W2Mo3 (I4/mmm) by r²SCAN -> energy above hull (E_hull) 4 meV atom⁻¹, energy of cohesion 6.57 eV/atom, N(EF) 0.50 per eV per atom, bare electronic specific heat coefficient γ 5.85 mJ/(mol K²), ρ 13.83 g/cm3, formation energy per atom including spin-orbit coupling 0.005 eV/atom
rhombohedral Y₃ScZn₈ (R3m) by r²SCAN -> energy above hull (E_hull) 71 meV atom⁻¹, energy of cohesion 2.72 eV/atom, N(EF) 0.58 per eV per atom, bare electronic specific heat coefficient γ 16.4 mJ/(mol K²), ρ 6.32 g/cm3
hexagonal LaPtGe (P6̄m2) by r²SCAN -> energy above hull (E_hull) 30 meV atom⁻¹, energy of cohesion 5.67 eV/atom, N(EF) 0.74 per eV per atom, bare electronic specific heat coefficient γ 5.22 mJ/(mol K²), ρ 9.78 g/cm3, formation energy per atom including spin-orbit coupling -1.166 eV/atom [experiment: LaPtGe (I41md): Sommerfeld coefficient 7.11 mJ/(mol K²) (from 3.2 to 7.7 K, by heat capacity, on a polycrystal)]
orthorhombic ZrFeZn (Imma) by r²SCAN -> energy above hull (E_hull) 106 meV atom⁻¹, energy of cohesion 4.12 eV/atom, N(EF) 0.70 per eV per atom, bare electronic specific heat coefficient γ 4.92 mJ/(mol K²), ρ 7.43 g/cm3
tetragonal TiV₂Ga₂ (P4/mbm) by r²SCAN -> energy above hull (E_hull) 99 meV atom⁻¹, energy of cohesion 4.23 eV/atom, N(EF) 0.49 per eV per atom, bare electronic specific heat coefficient γ 5.75 mJ/(mol K²), ρ 6.36 g/cm3
hexagonal CrP (P6₃/mmc) by r²SCAN -> energy above hull (E_hull) 10 meV atom⁻¹, energy of cohesion 4.00 eV/atom, N(EF) 0.42 per eV per atom, bare electronic specific heat coefficient γ 1.96 mJ/(mol K²), ρ 4.74 g/cm3 [experiment: CrP (Pnma): density 5.49 g/cm³ (X-ray)]
YScW4 (F-43m) by r²SCAN -> energy above hull (E_hull) 161 meV atom⁻¹, energy of cohesion 6.51 eV/atom, N(EF) 1.04 per eV per atom, bare electronic specific heat coefficient γ 14.76 mJ/(mol K²), ρ 12.56 g/cm3, formation energy per atom including spin-orbit coupling 0.172 eV/atom
tetragonal NiAgAu₂ (P4/mmm) by r²SCAN -> energy above hull (E_hull) 74 meV atom⁻¹, energy of cohesion 3.57 eV/atom, N(EF) 0.29 per eV per atom, bare electronic specific heat coefficient γ 2.72 mJ/(mol K²), ρ 14.84 g/cm3, formation energy per atom including spin-orbit coupling 0.014 eV/atom
monoclinic Rb₃Cr₂US₆ (C2/m) by r²SCAN -> energy above hull (E_hull) 45 meV atom⁻¹, energy of cohesion 4.08 eV/atom, N(EF) 0.11 per eV per atom, bare electronic specific heat coefficient γ 3.0 mJ/(mol K²), ρ 4.55 g/cm3, formation energy per atom including spin-orbit coupling -1.377 eV/atom
monoclinic V₂W₂Cr (C2/m) by r²SCAN -> energy above hull (E_hull) 63 meV atom⁻¹, energy of cohesion 5.76 eV/atom, N(EF) 0.56 per eV per atom, bare electronic specific heat coefficient γ 6.55 mJ/(mol K²), ρ 12.45 g/cm3, formation energy per atom including spin-orbit coupling 0.007 eV/atom
orthorhombic NiPd₁₄Ag (Amm2) by r²SCAN -> energy above hull (E_hull) 33 meV atom⁻¹, energy of cohesion 4.04 eV/atom, N(EF) 1.03 per eV per atom, bare electronic specific heat coefficient γ 38.7 mJ/(mol K²), ρ 11.52 g/cm3
hexagonal ScAg₂Al (P6₃/mmc) by r²SCAN -> energy above hull (E_hull) 58 meV atom⁻¹, energy of cohesion 3.61 eV/atom, N(EF) 0.55 per eV per atom, bare electronic specific heat coefficient γ 5.24 mJ/(mol K²), ρ 6.43 g/cm3
tetragonal BaMg₂Au₂ (I4/mmm) by r²SCAN -> energy above hull (E_hull) 0.0 meV atom⁻¹, energy of cohesion 3.11 eV/atom, N(EF) 0.42 per eV per atom, bare electronic specific heat coefficient γ 4.95 mJ/(mol K²), ρ 7.63 g/cm3, formation energy per atom including spin-orbit coupling -0.662 eV/atom
Sc2NiGa2 (Amm2) by r²SCAN -> energy above hull (E_hull) 55 meV atom⁻¹, energy of cohesion 4.31 eV/atom, N(EF) 0.58 per eV per atom, bare electronic specific heat coefficient γ 6.80 mJ/(mol K²), ρ 5.61 g/cm3
orthorhombic Y₂Fe₃Ir₂B₄ (Fmmm) by r²SCAN -> energy above hull (E_hull) 91 meV atom⁻¹, energy of cohesion 6.06 eV/atom, N(EF) 0.15 per eV per atom, bare electronic specific heat coefficient γ 3.8 mJ/(mol K²), ρ 9.44 g/cm3, formation energy per atom including spin-orbit coupling -0.493 eV/atom
hexagonal YAu₂In (P6₃/mmc) by r²SCAN -> energy above hull (E_hull) 0.0 meV atom⁻¹, energy of cohesion 4.11 eV/atom, N(EF) 0.46 per eV per atom, bare electronic specific heat coefficient γ 4.40 mJ/(mol K²), ρ 11.42 g/cm3, formation energy per atom including spin-orbit coupling -0.792 eV/atom
tetragonal Nb₄VGe₃ (I4/mcm) by r²SCAN -> energy above hull (E_hull) 0.0 meV atom⁻¹, energy of cohesion 5.80 eV/atom, N(EF) 0.34 per eV per atom, bare electronic specific heat coefficient γ 6.32 mJ/(mol K²), ρ 8.29 g/cm3
tetragonal LaRh₂B₂N (I4/mmm) by r²SCAN -> energy above hull (E_hull) 0.0 meV atom⁻¹, energy of cohesion 6.39 eV/atom, N(EF) 0.15 per eV per atom, bare electronic specific heat coefficient γ 2.16 mJ/(mol K²), ρ 8.36 g/cm3
hexagonal Zr₄InC₂S (P6̄m2) by r²SCAN -> energy above hull (E_hull) 0.0 meV atom⁻¹, energy of cohesion 6.61 eV/atom, N(EF) 0.21 per eV per atom, bare electronic specific heat coefficient γ 3.92 mJ/(mol K²), ρ 6.55 g/cm3
TaNiRuZn (I-4m2) by r²SCAN -> energy above hull (E_hull) 56 meV atom⁻¹, energy of cohesion 5.41 eV/atom, N(EF) 0.32 per eV per atom, bare electronic specific heat coefficient γ 2.96 mJ/(mol K²), ρ 12.27 g/cm3, formation energy per atom including spin-orbit coupling -0.316 eV/atom
ScCo4Ge2 (P42/mnm) by r²SCAN -> energy above hull (E_hull) 49 meV atom⁻¹, energy of cohesion 4.68 eV/atom, N(EF) 0.65 per eV per atom, bare electronic specific heat coefficient γ 10.78 mJ/(mol K²), ρ 7.56 g/cm3
monoclinic Sc₃Ni₂Sn₄ (C2/m) by r²SCAN -> energy above hull (E_hull) 40 meV atom⁻¹, energy of cohesion 4.37 eV/atom, N(EF) 0.51 per eV per atom, bare electronic specific heat coefficient γ 10.89 mJ/(mol K²), ρ 6.59 g/cm3, formation energy per atom including spin-orbit coupling -0.549 eV/atom
tetragonal Mn₂TaGa (P4/mmm) by r²SCAN -> energy above hull (E_hull) 62 meV atom⁻¹, energy of cohesion 4.47 eV/atom, N(EF) 0.58 per eV per atom, bare electronic specific heat coefficient γ 5.52 mJ/(mol K²), ρ 10.16 g/cm3, formation energy per atom including spin-orbit coupling -0.159 eV/atom
orthorhombic ordered Zr₁.₅Ti₀.₅As (Immm) by r²SCAN -> energy above hull (E_hull) 20 meV atom⁻¹, energy of cohesion 5.64 eV/atom, N(EF) 0.39 per eV per atom, bare electronic specific heat coefficient γ 2.76 mJ/(mol K²), ρ 6.95 g/cm3